DFT results

At the DFT-HSE06 level, a Rh-on-Ta antisite defect in Sr2RhTaO6 [I4/m, no. 87] (remark: further charges may be stable) shows a trap level E_t − E_v (−1/0) of 0.44 eV, a trap depth E_c − E_t (−1/0) of 2.58 eV, a trap level E_t − E_v (−2/−1) of 1.23 eV and a trap depth E_c − E_t (−2/−1) of 1.79 eV.

According to r²SCAN+rVV10 with HSE06 band edges, the trigonal HfS2(0001)/cubic ThO2(111) interface has a band offset VBM(HfS2) − VBM(ThO2) of 0.468 eV and a band offset CBM(HfS2) − CBM(ThO2) of -3.72 eV.

According to DFT-r2SCAN, PbY2O2 [I4/mmm, no. 139] has a real permittivity ε′ at 633 nm of 0.37 and an imaginary part of the dielectric constant at a wavelength of 633 nm of 0.49.

According to r²SCAN+rVV10, the NbSe2 homobilayer (parent space group 160) (remark: this method failed a lab check: work of separation) has an ideal work of separation of 0.363 J/m2.

At the MACE-MPA-0 (machine-learned potential) level, YWO4 [Cmmm, no. 65] shows a mean atomic volume of 14 A^3/atom.

At the r²SCAN with spin–orbit coupling level, Sr2GaGeP [P21/m, no. 11] (remark: The undoped crystal's own electrons and holes change the coefficient by 10 μV/K or more up to 10¹⁸ per cm³ at 300 K, up to 10¹⁹ at 600 K and up to 10²⁰ at 900 K, and the second set's often at heavier doping and lower temperature too. Those values hang on the gap, and on giving electrons and holes the same relaxation time. r2SCAN usually makes a gap too narrow. HSE06 gives these bands a gap of 0.39 eV) shows an undoped electrical conductivity normalised by relaxation time τ (third principal axis, 300 K) of 0.062 ×10¹⁸ per Ω m s, an undoped electrical conductivity normalised by relaxation time τ (third principal axis, 600 K) of 0.56 ×10¹⁸ per Ω m s and an undoped electrical conductivity normalised by relaxation time τ (third principal axis, 900 K) of 1.4 ×10¹⁸ per Ω m s.

At the DFT-PBEsol level, ordered In0.75Ga0.25P [P-4m2, no. 115] shows a lowest zone-center optical phonon frequency (negative if imaginary) of 58.51 cm-1, an average κ_L at room temperature of 36.29 W/mK, a lattice thermal conductivity perpendicular to the c axis at room temperature of 38.55 W/mK, a c-axis component of the lattice thermal conductivity tensor at room temperature of 31.79 W/mK and an average lattice thermal conductivity of the isotopically pure crystal at room temperature of 36.92 W/mK.

At the DFT-r2SCAN level, ordered Ga1.75Al0.25O3 [P-1, no. 2] (for T = 300 K) shows an upper cut-off frequency enclosing 50% of the integrated spectral thermal conductivity κ(ω) of 71 cm-1 and an upper cut-off frequency enclosing 90% of the integrated spectral thermal conductivity κ(ω) of 145 cm-1.

At the r²SCAN+rVV10 level, Cs2Th2S5 [Cmce] shows a mean atomic volume of 29 A^3/atom.

In experiments on BiVO4 (I41/amd), the volume is 14.63 Å³/atom (diffraction). According to LDA+U, tetragonal zircon BVO has a mean atomic volume of 14 A^3/atom.

At the r²SCAN+D3 level, Se-Ge-Sb-Si glass (19 at.% Ge, 13 at.% Sb and 9 at.% Si, balance Se) (remark: a learned potential made the glass) shows a ΔE_f of -0.232 eV/atom.

According to DFT-PBEsol, Sc3Sb2 [R-3m, no. 166] (in the Sc3Bi2 lattice) has a lowest zone-center optical phonon frequency (negative if imaginary) of 49.71 cm-1.

At the SCAN level, Be2GeSiP4 [I-4, no. 82] shows a mean atomic volume of 17 A^3/atom.

At the LDA+SOC level, Sn2TiSe5Te [P3m1, no. 156] shows a density of states within about 0.2 eV of the Fermi energy of 0.314 states/eV per atom.

At the DFT-r2SCAN level, FeNi3Pt4 [I4/mmm, no. 139] shows a ħω_p of 5.92 eV, a √⟨v_F²⟩ of 4.52 ×10⁵ m/s, a ρλ of 8.50 ×10⁻¹⁶ Ω m², a lowest free-carrier plasma energy of 5.27 eV, a max. plasma freq. of 6.22 eV and a ρλ product along the best axis of 7.54 ×10⁻¹⁶ Ω m².

At the r²SCAN+rVV10 level, KTlCeBr6 [P42nm, no. 102] shows a zz component of the Ce electric-field-gradient tensor in its principal axis system of 2.52 ×10²¹ V/m² and an asymmetry parameter of the electric field gradient at Ce of 0.98.

According to r²SCAN+rVV10, Rb2PdI6 [Fm-3m] has a DOS(E_F) of 0.16 per eV per atom.

At the DFT-r2SCAN level, amorphous Ti65Si26Mo9 (remark: a learned potential made the glass) shows a dens. of 4.896 g/cm^3, an average atomic coordination of 12, a mean nearest-neighbour bond distance of 2.830 Å and an energy of formation of -0.363 eV/atom.

At the DFT-r2SCAN level, Cs2LiVO4 [Cmc21, no. 36] shows a static dielectric constant ε_0 of 8.

At the DFT-r2SCAN level, Y2BeO4 [Pnma] shows an E above hull of 29 meV atom⁻¹, an atomization energy per atom of 6.93 eV/atom and a crystallographic density D_x of 4.58 g/cm^3.

At the r²SCAN+rVV10 level, bct In(101) on top of anosovite-type Ta3N5(110) (remark: this method failed a lab check: work of separation) shows a work of separation W_sep of 0.88 J/m2.

At the DFT-r2SCAN level, LaY2Ni4In2 [C2/m, no. 12] shows a CIELAB lightness L* of 78, an a* value of 1, a colour coordinate b* of 3 and a CIELAB chroma C* of 3.

According to DFT-r2SCAN, MoPt2-type VPt2 has an average on-site force constant of V of 139 N/m and an average on-site force constant of Pt of 198 N/m.

According to DFT-HSE06, KBiP2Se6 [P21, no. 4] has a calculated minimum direct energy gap of 2.64 eV, a calculated electronic band gap E_g with SOC included of 1.79 eV and a calculated minimum direct band gap with spin-orbit coupling of 1.88 eV.

According to SevenNet-0 (machine-learned potential), Li4Tl2Al2SeS7 [P1, no. 1] has a mean atomic volume of 23 A^3/atom.

According to r²SCAN+rVV10, BiScSnO5 [P212121, no. 19] has a net spin moment of 0.0 Bohr magnetons per atom.

At the r²SCAN+rVV10 level, orthorhombic Y3Ge5(001) on top of face-centered cubic Pt(110), fit 4 shows a work of separation W_sep of 4.20 J/m2, a shortest film–substrate distance of 2.44 Å and a Φ(Y3Ge5) − Φ(Pt) of -1.05 eV.

At the r²SCAN+rVV10 level, Te-Ge-Sb-As glass (31 at.% Ge, 23 at.% Sb and 8 at.% As, balance Te) (remark: a learned potential made the glass) shows a mass density ρ_m of 5.63 g/cm^3.

According to DFT-r2SCAN, NdHg [Pm-3m] has a crystallographic density D_x of 10.3 g/cm^3.

According to r²SCAN+rVV10, Y3Te2Se [C2/m, no. 12] has a C44 of 55.4 GPa, a C55 of 55.4 GPa, a C66 of 33.0 GPa, a C15 of -28.1 GPa, a C25 of 28.3 GPa and a C35 of 0.4 GPa.

According to DFT-HSE06, Ba3In2(PO4)4 [P21/c, no. 14] has an electronic contribution to the dielectric constant of 2.86, a refractive index of 1.69, a birefringence magnitude of 0.015, a normal-incidence reflectance below the band gap of 0.066 and a clamped-ion polarisability of 32.3 Å³ per formula unit.

At the MEAM (force field) level, MnFe3 [R-3m, no. 166] shows a mean atomic volume of 12 A^3/atom.